r2SCAN meta-GGA predicts that GaNb4S8 in F-43m has a volume of 19.4 Å³ per atom. As measured, GaNb4S8 (F-43m) has a volume of 19.14 Å³/atom (293 K, diffraction).
r2SCAN meta-GGA predicts that NbNi3 in R-3m has a volume of 12.1 Å³ per atom. When NbNi3 (Pmmn) is measured, the volume is 12.32 Å³/atom (diffraction).
DFT (PBEsol) predicts that Zr2AgGa3 in R-3m has a volume of 17.1 Å³ per atom.
OFR2 predicts that Na2BaPtO4 in I-4m2 has a volume of 15.0 Å³ per atom.
MACE-MPA-0 (machine-learned potential) predicts that Pb2TiO4 in I4/mmm (P = 12 GPa) has a volume of 13.4 Å³ per atom.
DFT-LDA predicts that rock-salt GeSe has a volume of 20.9 Å³ per atom. Measurements on GeSe (Pnma) find a volume of 22.91 Å³/atom (diffraction).
r2SCAN+rVV10 gives CaSn5Br12 in C2/m a volume of 33.5 Å³ per atom.
r2SCAN meta-GGA predicts that Pa2AlC2 in I4/mmm has a volume of 16.4 Å³ per atom.
WC predicts that CaY2InS in P4/mmm has a volume of 27.3 Å³ per atom.
DFT-LDA gives U2PtC2 in I4/mmm a volume of 14.7 Å³ per atom.
r2SCAN+rVV10 predicts that wurtzite MgSe has a volume of 26.1 Å³ per atom.
optB88-vdW gives Sr3N2 in P-3m1 a volume of 23.8 Å³ per atom.
r2SCAN+D3(BJ) gives HfPtSe2Te2 in Pm a volume of 26.0 Å³ per atom.
r2SCAN meta-GGA predicts that InRhTiO5 in Cc has a volume of 11.5 Å³ per atom.
PET-OMat-S+D3(BJ) (machine-learned potential) gives BiGaCl6 in R-3 a volume of 24.7 Å³ per atom.
PET-MAD-S 1.6+D3(BJ) (machine-learned potential) predicts that Rb2AuRhF6 in Fm-3m has a volume of 16.7 Å³ per atom.
SevenNet-l3i5 (machine-learned potential) gives ZnIrBr6 in R-3 a volume of 26.1 Å³ per atom.
r2SCAN+rVV10 predicts that olivine-type Mn2GeTe4 has a volume of 28.7 Å³ per atom.
PET-MAD-S 1.6 (machine-learned potential) predicts that AlPO4 in Cmcm has a volume of 9.7 Å³ per atom. Experimentally, AlPO4 (P3121) has a volume of 12.89 Å³/atom (diffraction).
r2SCAN+rVV10 gives Na2AgPaSe4 in P2/m a volume of 24.4 Å³ per atom.
SevenNet-l3i5 (machine-learned potential) predicts that AsPO4 in Cmcm has a volume of 14.1 Å³ per atom. As measured, AsPO4 (Pnma) has a volume of 12.71 Å³/atom (diffraction).
r2SCAN meta-GGA predicts that LaMgPtAl in C2/m has a volume of 22.4 Å³ per atom.
r2SCAN meta-GGA gives VNi in P4/mmm a volume of 11.6 Å³ per atom.
DFT (PBEsol) gives Zr2MnCu in Immm (-1.5% biaxial strain in the (001) plane) a volume of 15.9 Å³ per atom.
SCAN+rVV10 predicts that Mg4TaNbN6 in Cm (P = 10 GPa) has a volume of 11.4 Å³ per atom.
r2SCAN meta-GGA gives Sr2Hf7O16 in R-3 a volume of 12.5 Å³ per atom.
PET-OMat-S (machine-learned potential) gives Ni3Fe in I4/mmm a volume of 11.0 Å³ per atom. Measurements on Ni3Fe (Pm-3m) find a volume of 11.14 Å³/atom (diffraction).
r2SCAN meta-GGA gives Li4PdCrO6 in C2 a volume of 8.7 Å³ per atom.
r2SCAN meta-GGA predicts that Lu2CoGa3 in P-3m1 has a volume of 18.0 Å³ per atom. As measured, Lu2CoGa3 (P63/mmc) has a volume of 18.46 Å³/atom (diffraction).
r2SCAN meta-GGA gives Nb2CoAu in P4/mmm a volume of 15.8 Å³ per atom.
r2SCAN meta-GGA predicts that Ge3Sn2SeTe4 in Imm2 has a volume of 29.1 Å³ per atom.
r2SCAN+D3(BJ) gives CuAlTe2 in Pm (P = 0.5 GPa) a volume of 25.6 Å³ per atom.